Computed values

Crystal	Symmetry	System	Method	Remark	Result	experimental value
Ba5Ge2N6	C2/c, no. 15	vanadium-for-Ge substitution	the study of a defect (r²SCAN, against HSE06's band edges)	-	formation energy of the defect with the Fermi level at mid-gap, under growth conditions that favour it -0.18 eV; E_form (lowest-energy defect site, midgap EF, growth conditions favouring the defect) -0.18 eV	-
Ni3Ga on SiGe(001)	-	-	r²SCAN with HSE06 band edges	this method failed its lab check	ΦBn 0.84 eV; ΦBp 0.19 eV	-
ZrCuSiAs-type ZnLaAsO	-	-	hybrid DFT (HSE06)	-	calculated Eg^dir 1.35 eV; D_calc 6.41 g/cm^3; decomposition energy ΔEd (compound minus competing phases) -119 meV per atom	band gap 1.5 eV (tetragonal ZrCuSiAs-type, quoted from earlier work)
Er(OH)3 (erbium trihydroxide)	P63/m, no. 176	-	DFT (r2SCAN)	-	closest O–H contact distance 0.96 Å; closest Er–O contact distance 2.37 Å	-
Bi4SnS7	P-3m1, no. 164	-2.4% strain applied along the [11-20] axis	rVV10	-	elastic strain energy 3.343 meV per atom; axial stress under uniaxial loading (tensile positive) -1.694 GPa	-
YCuAsO	P4/nmm	-	DFT (r2SCAN)	-	principal EFG component Vzz at the As site -6.66 ×10²¹ V/m²; asymmetry parameter η of the As EFG tensor 0.00; abs(CQ) for As 50.0 MHz; highest NQR transition frequency for As 25.0 MHz; principal EFG component Vzz at the O site 1.31 ×10²¹ V/m²; asymmetry parameter η of the O EFG tensor 0.00	-
cubic BaF2(110)/orthorhombic GeF2(011) junction	-	-	r²SCAN+rVV10	-	ideal work of separation 0.564 J/m²; shortest interatomic distance across the interface 1.91 Å; interface dipole -1.56 eV	-
RbCaTiBr6	C2/c	-	r²SCAN+U+rVV10 shifted to the HSE06 gap	-	refractive index in the long-wavelength limit 1.77; ε_inf 3.12; refractive index at a wavelength of 589 nm 1.81; long-wavelength birefringence 0.031; double refraction for 589 nm light 0.040; threshold energy for direct absorption of 1 per micrometer 2.81 eV	-
Na2K3Br5	C2/m	on the lattice of Na2Tl3Br5	DFT (r2SCAN)	without LO-TO splitting	highest phonon wavenumber at q = 0 (without LO–TO splitting) 150 cm^-1	-
Fe3B7O13Cl (Fe-Cl boracite)	R3c, no. 161	-	r²SCAN+U	-	net spin moment 0.00 μ_B/atom	-
Al3N2P	I-4m2, no. 119	with the lattice vectors of Ga3N2P	PET-OMAD-S (machine-learned potential)	-	lowest Γ-point phonon frequency excluding acoustic modes (imaginary reported as negative) 181.5 cm^-1	-
AuPtRhY	Pmmm, no. 47	-	DFT (r2SCAN)	-	imaginary part of the interband dielectric function at 3 eV 21; imaginary part of the interband dielectric function at 5 eV 7.5	-
monoclinic digallium trisulfide	Cc, no. 9	n-type carriers	HSE06 + spin-orbit coupling	-	thermopower at 600 K for a doping level of 1e+19 cm⁻³ -232 uV/K; thermopower at 600 K for a doping level of 1e+20 cm⁻³ -88 uV/K	-
Rb2UGeTe4	P2/m	-	r²SCAN+rVV10	-	E_hull 50 meV per atom; cohesive energy (E_coh) 3.62 eV atom⁻¹; D_calc 5.65 g/cm^3; E_form (SOC) -0.899 eV atom⁻¹	-
Ba2Zn4GaSi3	P-4m2	-	DFT (r2SCAN)	-	formation energy from the elements -0.34 eV atom⁻¹	-
PaScPb2S6	R3, no. 146	-	r²SCAN+rVV10	-	occupied Pa 5f band centre relative to the VBM -1.45 eV; per-atom electron population of the occupied S(3p) states 4.6; occupied S 3p band centre relative to the VBM -2.03 eV	-
Zn2Ca	P6/mmm, no. 191	-	DFT (r2SCAN)	-	imaginary part of the interband dielectric function at 0.5 eV 17; imaginary part of the interband dielectric function at 0.75 eV 18; imaginary part of the interband dielectric function at 1 eV 21; imaginary part of the interband dielectric function at 1.25 eV 24; imaginary part of the interband dielectric function at 1.5 eV 19; imaginary part of the interband dielectric function at 2 eV 5.7	-
V2TiB	Cmcm, no. 63	-	DFT (r2SCAN)	-	closest V–B contact distance 2.23 Å; closest Ti–B contact distance 2.44 Å	-
ZnAlPS	R3m	-	DFT-PBEsol	-	compression modulus 81 GPa	-
Ni2Pt3Ir5	Cm, no. 8	-	SevenNet-l3i5 (machine-learned potential)	-	compression modulus 236 GPa	-
AgTcO(AsO4)	C2/c	-	DFT (r2SCAN)	-	largest local moment 1.43 μ_B; magnetic polarization J 0.00 T; min(E_non-FM) − EFM -248.5 meV per magnetic atom	-
monoclinic lanthanum dititanate(001) slab	-	O termination above O, La, O, O and La	DFT (r2SCAN)	-	mean of the two principal surface stresses (tension positive) 0.2 N/m	-
TmCu2In	Fm-3m	-	DFT (r2SCAN)	-	plasma frequency ωp 5.2 eV; ⟨v_F²⟩^(1/2) 0.72 ×10⁶ m/s; density of states at the Fermi level for both spins 0.35 per eV per atom; λ 0.35; transport EPC parameter 0.37; phonon energy at which the cumulative transport electron-phonon coupling reaches half its total 10 meV	-
V2HfCaO8	I-4m2, no. 119	at 300 kelvin	DFT (r2SCAN)	-	50% quantile of the κL-weighted phonon frequency distribution 72 cm^-1; 90% quantile of the κL-weighted phonon frequency distribution 260 cm^-1	-